DD-r²SCANH with spin-orbit coupling gives AgCuHgZnBr6 (P2) a computed band gap of 2.74 eV.

DFT-HSE06 predicts that the (10-10) surface of FrRb2Br3 (P-3m1) (8.6 Å film) has a mean distance to the nearest neighbour of 3.294 Å, a distance between the film's outermost nuclei of 7.041 Å and a shortest distance between two atoms of 3.210 Å.

DFT-r2SCAN predicts that BaSrAu3 (Cmcm) has a field gradient Vzz (Ba) of 2.10 ×10²¹ V/m², a field gradient's asymmetry (Ba) of 0.01, a quadrupole coupling size (Ba) of 12.0 MHz, a highest NQR line (Ba) of 5.99 MHz, a field gradient Vzz (Sr) of 1.03 ×10²¹ V/m² and a field gradient's asymmetry (Sr) of 0.22.

r²SCAN + spin-orbit coupling predicts that conduction-band electrons in monoclinic Ba2NdBiO6 (C2/m) has a Seebeck coefficient at 300 K (doping 1e+18 per cm³) of -387 μV/K, a Seebeck coefficient at 300 K (doping 1e+19 per cm³) of -200 μV/K, a Seebeck coefficient at 300 K (doping 1e+20 per cm³) of -87 μV/K and a Seebeck coefficient at 300 K (doping 1e+21 per cm³) of -34 μV/K.

DFT-HSE06 gives Li on Mg's site in Ba2Mg3F10 (C2/m) (site 4i at 0.32 0 0.98) (remark: further charges may be stable) a transition level above valence band (0/-1) of 1.36 eV and a transition level below conduction band (0/-1) of 8.13 eV.

r²SCAN+U gives monoclinic CaNi2O4 (C2/m) a Curie temperature of 27 K, a mean field temperature of 37 K, a Curie Weiss temperature of 37 K, a magnon bandwidth of 33 meV, a spin wave stiffness of 48 meV Å² and an exchange stiffness of 0.49 pJ/m.

RPA+ on r²SCAN's orbitals gives As_i diffusion in wurtzite gallium(III) nitride (charge state +3) (remark: this method missed its lab check) a migration barrier (within the (0 0 1) plane) of 1.08 eV.

DFT-r2SCAN gives PtGa2Al6 (Immm) an electrons per atom (filled shells, Pt 5d) of 9.0, a band centre from the Fermi level (filled shells, Pt 5d) of -5.11 eV, an electrons per atom (filled shells, Ga 4s) of 1.0, a band centre from the Fermi level (filled shells, Ga 4s) of -7.67 eV, an electrons per atom (filled shells, Ga 4p) of 2.7 and a band centre from the Fermi level (filled shells, Ga 4p) of -3.96 eV.

r²SCAN with HSE06 band edges gives aluminum at the tin position in cubic stannic oxide (Pa-3) (remark: further charges may be stable) a unpaired electrons (charge +2) of 1, a unpaired electrons (charge +1) of 0.00 and a unpaired electrons (charge -1) of 0.00.

r²SCAN + spin-orbit coupling gives tetragonal MnNiAl2 (P4/mmm) a spin magnetisation of 0.65 T. In experiments on Ni0.5Mn0.5Al (alloy, Pm-3m), the saturation moment per atom is 0.385 μB (4 K, vibrating sample magnetometry).

DFT-r2SCAN gives hexagonal ordered Zr0.25Ti0.75(10-10) (P6_3/mmc) a work function of 3.77 eV.

DFT-r2SCAN predicts that tetragonal Li4RhPdCd2 (P-4m2) has a unscreened plasma energy of free electrons of 5.10 eV, a least unscreened plasma energy over polarisations of 5.04 eV, a lowest plasmon of 6.25 eV, a plasmonic quality −ε1/ε2 at 633 nm of 0.83, a sunlight absorbed by an opaque piece of 30 % and a daylight through a 10 nm film of 33 %.

r²SCAN+rVV10 gives monoclinic Y2SnCl8 (C2/m) an energy above hull of 57 meV/atom, a cohesive energy of 4.30 eV/atom, a density of 3.43 g/cm³ and a formation energy with spin-orbit coupling of -2.240 eV/atom.

DFT-r2SCAN predicts that orthorhombic NbRuIrPt (Pmmm) has an absorption of a small sphere in water (400 to 700 nm) of 6.2 μm²/μm³ and an absorption of a small sphere in water (700 to 1350 nm) of 2.7 μm²/μm³.

DFT-r2SCAN predicts that trigonal Sr3Mn2WO9(10-10) (P-3m1) (terminated by half a layer of O over SrMnO, 2 O and SrWO) has a work function of 3.97 eV.

DFT-r2SCAN gives tetragonal Ti4BiSb (I4mm) (remark: metallic, and in good metals electrons carry most of the heat) a bulk over shear modulus of 2.24, a longitudinal sound speed of 4.49 km/s, a transverse sound speed of 2.37 km/s, a mean sound speed of 2.65 km/s, a Debye temperature of 292 K and a minimum lattice thermal conductivity of 0.70 W/(m K).

DFT-PBEsol gives tetragonal MnPd4Au3 (I4/mmm) a current weighted mean free path at 300 K of 41 nm and a currents spin polarisation towards the majority of 56 %.

DFT-r2SCAN predicts that orthorhombic Cr3RhB3 (Cmcm) has a resistivity times mean free path along worst axis of 93.6 ×10⁻¹⁶ Ω m².

r²SCAN, for the best-conducting or the mean polarisation gives Hf6O (R-3) (remark: above a zero of ε1 at 0.22 eV that is too damped to count) an energy of the lowest plasmon for the best-conducting or the mean polarisation of 16.20 eV.

r²SCAN, for the best-conducting or the mean polarisation predicts that trigonal La2AlBr3 (P-3m1) (remark: above a zero of ε1 at 1.01 eV that is too damped to count) has an energy of the lowest plasmon for the best-conducting or the mean polarisation of 9.64 eV.

DFT-r2SCAN predicts that rhombohedral Sc4MgPd2Zn (R-3m) has an elastic constant (C11) of 138 GPa, an elastic constant (C12) of 69.1 GPa, an elastic constant (C13) of 63.6 GPa, an elastic constant (C33) of 140 GPa, an elastic constant (C44) of 28.5 GPa and an elastic constant (C14) of -4.5 GPa.

DFT (LDA) gives monoclinic Cd2MnI5Cl (Cm) (uniaxially strained by +1.5% along [100]) a volume of 30.1 Å³/atom.

r²SCAN and r²SCAN+rVV10 predicts that monoclinic BaYAgS3 (P2_1/m) has a highest polar longitudinal frequency of 309 cm-1.

DFT-r2SCAN gives orthorhombic MgInGa6 (Pmm2) a mean Bader basin volume (Mg) of 8.2 Å³, a mean Bader basin volume (In) of 23.8 Å³ and a mean Bader basin volume (Ga) of 21.0 Å³.

PBEsol+DMFT gives Fe4AlSi3 (P4/mmm) (-1.6% biaxial strain in the (100) plane) a largest lasting moment of a d shell in the paramagnet of 0.093 μB, a largest instantaneous moment of a d shell of 1.540 μB and a mass enhancement of the quasiparticles of 1.253.

DFT-r2SCAN gives plutonium(III) phosphate monazite a net moment of 0.83 μB/atom.

DFT-HSE06 gives ScInWO6 (P-31c) a volume of 11.9 Å³/atom.

DFT (LDA) gives rhombohedral SrCu2Ga (R-3m) (remark: doubtful: it includes the strain energy of another functional's geometry) an energy of formation of -0.24 eV/atom.

r²SCAN+rVV10 predicts that Cu(110)/GaSe monolayer has a unrelaxed work of separation of 0.716 J/m², a spacing of 2.323 Å, a work function of the contact of 4.484 eV and a change of vacuum level on adding the sheet of -0.463 eV.

r²SCAN + spin-orbit coupling gives p-type conduction in rhombohedral Sr3YRhO6 (R-3c) (remark: The holes are so heavy that they may hop rather than move in bands, which the calculation assumes) a Seebeck coefficient at 600 K (doping 1e+18 per cm³) of 815 μV/K, a Seebeck coefficient at 600 K (doping 1e+19 per cm³) of 616 μV/K, a Seebeck coefficient at 600 K (doping 1e+20 per cm³) of 418 μV/K and a Seebeck coefficient at 600 K (doping 1e+21 per cm³) of 218 μV/K.

HISS predicts that rhombohedral Lu2AsBi (R-3m) (remark: without LO-TO splitting) has a top optical phonon of 168 cm-1.

r²SCAN with HSE06 band edges predicts that SrSi on Si(001) has an electron barrier of 0.393 eV and a hole barrier of 0.726 eV.